Calculated properties

At the DFT (r2SCAN) level, cubic LaPd3S4 in Pm-3n, No. 223 shows a C_V at 50 K of 54.4 J/(mol K), a C_V at 100 K of 111.2 J/(mol K), a C_V at 200 K of 165.6 J/(mol K), a C_V at 298 K of 182.4 J/(mol K), a C_V at 600 K of 195.2 J/(mol K) and a C_V at 1000 K of 197.6 J/(mol K).

In experiments on CuV2O6 (P-1), the heat capacity is 175.1 J/(mol K) (powder, 320 K, DSC). At the r2SCAN, quasi-harmonic to first order, at constant pressure, with the electrons' part, if any level, CuV2O6 in P21/c shows a constant-pressure heat capacity C_p at 300 K computed with the r2SCAN functional of 162.9 J/(mol K).

At the DFT (r2SCAN) level, trigonal NaAgCu2Se2 in P-3m1, No. 164 shows a distance to the convex hull of 42 meV/atom, a crystal binding energy relative to isolated atoms of 3.23 eV/atom, a DOS at E_F of 0.007 per eV per atom, a Sommerfeld parameter γ from the bare DOS at E_F of 0.102 mJ/(mol K²) and a calculated density of 6.11 g cm⁻³.

According to PBEsol+DMFT, trigonal HfTiBS in P-3m1, No. 164 has a Sommerfeld coefficient of 4.908 mJ/(mol K²).

At the r2SCAN+rVV10 level, LaBi2Cu2O4S2 in I4/mmm shows a distance to the convex hull of 20 meV/atom, a crystal binding energy relative to isolated atoms of 4.74 eV/atom, a DOS at E_F of 0.37 per eV per atom, a Sommerfeld parameter γ from the bare DOS at E_F of 9.7 mJ/(mol K²), a calculated density of 7.41 g cm⁻³ and a DFT+SOC formation energy of -1.470 eV/atom.

According to PBEsol+DMFT, orthorhombic FeAl5Cd in Ama2, No. 40 has a Sommerfeld coefficient of 5.628 mJ/(mol K²).

At the a learned potential, harmonic, on a structure that the potential relaxed and DFT didn't level, tetragonal Zr3SiO8 in I-42m, No. 121 shows a first phononic band gap edge ratio from a machine-learned interatomic potential (upper/lower, 1 when there is no gap) of 1.03, a zero-point vibrational energy (ZPVE) from a machine-learning interatomic potential of 80.7 meV/atom and a vibrational entropy at 298 K by a learned potential of 184 J/(mol K).

According to DFT (r2SCAN), tetragonal LaRuGe in P4/nmm, No. 129 has a C_V at 50 K of 26.7 J/(mol K), a C_V at 100 K of 52.2 J/(mol K), a C_V at 200 K of 67.5 J/(mol K), a C_V at 298 K of 71.4 J/(mol K), a C_V at 600 K of 74.1 J/(mol K) and a C_V at 1000 K of 74.4 J/(mol K).

At the DFT (r2SCAN) level, Rh5Zn in C2/m shows a distance to the convex hull of 47 meV/atom, a crystal binding energy relative to isolated atoms of 4.88 eV/atom, a DOS at E_F of 1.22 per eV per atom, a Sommerfeld parameter γ from the bare DOS at E_F of 17.28 mJ/(mol K²) and a calculated density of 11.74 g cm⁻³.

According to DFT (PBEsol), orthorhombic Ta3Al5 in Cmmm, No. 65 has a lowest zone-centre optic mode frequency (negative when imaginary) of 94.52 cm-1, a mean coefficient of linear thermal expansion at T = 300 K of 8.372 ppm/K, a thermodynamic Grüneisen parameter γ_th at 300 K of 1.590, a heat capacity at constant pressure (300 K) of 184.88 J/(mol K) and an entropy at 298.15 K of 221.84 J/(mol K).

At the DFT (r2SCAN) level, full-Heusler Ru2VGa shows a C_V at 50 K of 14.8 J/(mol K), a C_V at 100 K of 52.4 J/(mol K), a C_V at 200 K of 83.2 J/(mol K), a C_V at 298 K of 91.6 J/(mol K), a C_V at 600 K of 97.6 J/(mol K) and a C_V at 1000 K of 99.2 J/(mol K).

At the DFT (r2SCAN) level, rhombohedral MgGaAlGe in R3m, No. 160 shows a distance to the convex hull of 113 meV/atom, a crystal binding energy relative to isolated atoms of 3.03 eV/atom, a DOS at E_F of 0.19 per eV per atom, a Sommerfeld parameter γ from the bare DOS at E_F of 1.76 mJ/(mol K²) and a calculated density of 3.92 g cm⁻³.